Al2Mo (space group No. 225) (fixed Al2Cu cell) was studied in DFT (PBEsol), where its lowest optical-branch frequency at the BZ center (negative for an imaginary mode) equals 324.5 cm^-1. Within DFT (r2SCAN), AlNbCP (space group No. 156) is found to have a density of states N(E) averaged over approximately EF ± 0.2 eV of 0.337 states/eV per atom, a ⟨vF⟩ of 5.537 10⁵ m/s, an orientationally averaged unscreened plasma frequency of 4.319 eV, an intraband plasma frequency ωp (E ∥ ab) of 3.721 eV, an unscreened plasma frequency along c of 5.317 eV and a product of resistivity and electron mean free path, averaged over directions of 15.89 10⁻¹⁶ Ω m². Within HSEsol, Na3As (space group No. 185) is found to have an E_f of -0.48 eV per atom. When it is measured, the formation enthalpy is -200 kJ/mol (powder, experimental enthalpy quoted from thermochemical tables). Within PBEsol, quasi-harmonic to first order, LaC8 (space group No. 191) is found to have an average linear thermal expansion coefficient at 300 K (PBEsol) of 2.2 ×10⁻⁶ K⁻¹, an average αL (PBEsol, 300–1000 K) of 3.5 ×10⁻⁶ K⁻¹ and an average Grüneisen parameter at 300 K (PBEsol) of 0.55. Within PBE+D3, sphalerite (ZnS) (+2% strain applied along the [110] axis) is found to have a calculated band gap Eg of 2.33 eV. When unstrained ZnS (zincblende, F-43m) is measured, the band gap is 3.68 eV (300 K). CaSiB5 (space group No. 99) was studied in DFT (r2SCAN), where its total magnetic moment per atom equals 0.00 μB per atom. Within DFT (r2SCAN), Sr2Mn5Sb4F2 (space group No. 115) (remark: the magnetic order is undecided) is found to have a largest atom-resolved magnetic moment of 4.35 μ_B, a magnetisation μ0M of 0.19 T and an energetic preference for ferromagnetism over the lowest-lying alternative ordering of -304 meV per magnetic atom. ZrNi3 (space group R-3m) (no spin) was studied in DFT (r2SCAN), where its V/N equals 12.8 Å³/atom. Experiment gives ZrNi3 (P63/mmc) a volume of 13.13 Å³/atom (diffraction).